CsNaCdTe₂ (space group I4̄m2, #119) by r²SCAN => E_f -1.0 eV per atom
dolomite CaMg(CO3)2 (space group R-3), gap: HSE06, wavelength: 589, thickness: 500 by r²SCAN with spin-orbit coupling, by independent particles and with the shift to HSE06's gap, at 589 nm => refractive index n at 589 nm with SOC (below the direct band gap) 1.64, optical birefringence at λ = 589 nm (spin-orbit interaction included, provided ħω is below the direct bandgap) 0.177
NiBeSi (space group P3̄m1, #164) by GGA-PBEsol => mass density 5.21 g/cc, total DOS at the Fermi energy 0.38 per eV per atom
powellite (CaMoO₄) by r²SCAN+U => mass density 4.27 g/cc, E_hull (compound itself excluded from the hull) -185 meV atom⁻¹ [measured: density = 4.256 g/cm³ (scheelite, 298 K, X-ray diffraction)]
GaAl3P3As (space group Cm), +2% biaxial strain in the (001) plane, other dimensions held by GLLB-SC => directional harmonic mean hole mass ⟨1/m_h*⟩⁻¹ 0.309 m_e
PNCl₂ (space group Cmc2₁, #36) by r²SCAN+rVV10 => volume 23 Å³ per atom [measured: PNCl2 (Pnma): volume = 23.65 Å³/atom (diffraction)]
K₂MnTiSe₄ (space group I4̄2m, #121) by r²SCAN => calculated smallest direct gap 1.81 eV
ordered Mg₀.₅Zn₀.₅Se₀.₅Te₀.₅ (space group Pmm2, #25) by GGA-PBEsol => volume 27 Å³ per atom
CuInGeSe₄ (space group I4̄, #82) by HSE06+D3 => calculated E_gap 1.8 eV [measured: CuInGeSe4 (tetragonal): band gap = 1.23 eV]
MoOsB₂C (space group P6₃mc, #186) by GGA-PBE => mass density 11.03 g/cc, E_hull (compound itself excluded from the hull) 226 meV atom⁻¹, cohesive energy E_c 7.09 eV per atom, total DOS at the Fermi energy 0.31 per eV per atom
CaMg₂Sb₂ (space group P3̄m1, #164) by LDA => directional harmonic mean hole mass ⟨1/m_h*⟩⁻¹ 0.201 m_e
CsCl-type CsI (space group Pm3̄m, #221) by GGA-PBEsol => total (electronic + ionic) dielectric constant 8 [measured: static permittivity = 6.54 (290 K)]
ordered Mg₀.₅Zn₀.₅O(112̄0) surface (space group R3̄m, #166), slab thickness = 7.6 Å by GGA-PBE => mean distance to the closest neighbouring atom 2.060 Å, extent of the slab's atomic coordinates along the surface normal 6.015 Å, smallest interatomic separation 2.000 Å
KAu(IO₃)₄ (space group P1, #1) by r²SCAN+rVV10 => net spin moment 0.0 μB/atom
CuTaCl6 (space group R3) by r²SCAN => volume 25 Å³ per atom
SbB2O4F (space group P31) by r²SCANh => calculated smallest direct gap 5.66 eV, bandgap calculated with spin–orbit coupling (SOC) 5.50 eV, mass density 4.48 g/cc, E_hull (compound itself excluded from the hull) 8 meV atom⁻¹
Cu₂SnBr₂F₄ (space group I4/mmm, #139) by r²SCAN+rVV10 => E_f -1.6 eV per atom
AlTi3N2 (space group P63/mmc) by r²SCAN, for the best-conducting or the mean polarisation (remark: above a zero of ε1 at 0.60 eV that is too damped to count) => lowest plasmon energy ħω_p (highest-conductivity or averaged polarization) 15.86 eV
SrCuSeF (space group P4/nmm) by an independent-particle absorption spectrum (r²SCAN+rVV10, shifted to HSE06's gap) => optical anisotropy Δn (589 nm) 0.193, refractive index at 589 nm 2.44, calculated optical absorption edge minus bandgap 0.05 eV
BaLaNi₃As₃O (space group P4/nmm, #129) by r²SCAN => net spin moment 0.0 μB/atom
Ga₄SnTeSe₃ (space group Pnma, #62) by r²SCAN+rVV10 => zero-frequency permittivity ε(0) used in polaron modelling 11.7
SrPd₃B₂ (space group P6/mmm, #191) by r²SCAN => net spin moment 0.0 μB/atom
Be₃WN₄ (space group P4̄3m, #215) by r²SCAN => volume 9 Å³ per atom
Cu3Au-type ScPt₃, uniaxially strained by +1.5% along [001] by GGA-PBE => calculated E_gap 0.0 eV
Ca₅Os₂N₆ (space group I4/mmm, #139) by GGA-PBE => mass density 5.40 g/cc, E_hull (compound itself excluded from the hull) 41 meV atom⁻¹, cohesive energy E_c 5.00 eV per atom, total DOS at the Fermi energy 0.32 per eV per atom
RaZn₂P₂ (space group P3̄m1, #164) by r²SCAN => mass density 6.04 g/cc, E_hull (compound itself excluded from the hull) 63 meV atom⁻¹, cohesive energy E_c 2.94 eV per atom
HoRhIn (space group P-62m) by r²SCAN => absolute value of the volume change per inserted hydrogen atom 1.9 Å3
Ga2SbP3 (space group I-4m2) by GGA-PBEsol => DOS near E_F (about ±0.2 eV) 0.440 states/eV per atom
TlAlPAs (space group P3m1, #156), lattice fixed to that of InAlPAs by GGA-PBEsol => wavenumber of the lowest-lying optical phonon at the Brillouin zone centre (negative if imaginary) 37.06 cm^-1
VCr₃ (space group Fm3̄m, #225) by SCAN => calculated E_gap 0.0 eV
Cr₃V₁₆O₂₀ (space group C2/m, #12) by r²SCAN+U => mass density 5.27 g/cc, E_hull (compound itself excluded from the hull) 73 meV atom⁻¹
Th₂Rh₃Si₅ (space group Ibam, #72) by r²SCAN (remark: the magnetic order is undecided) => maximum on-site magnetic moment 0.07 Bohr magnetons, saturation magnetic polarisation J_s 0.01 T, unsigned degree of spin polarisation at E_F 12 %, energy by which FM order is favored over the best competing order 0.0 meV per magnetic atom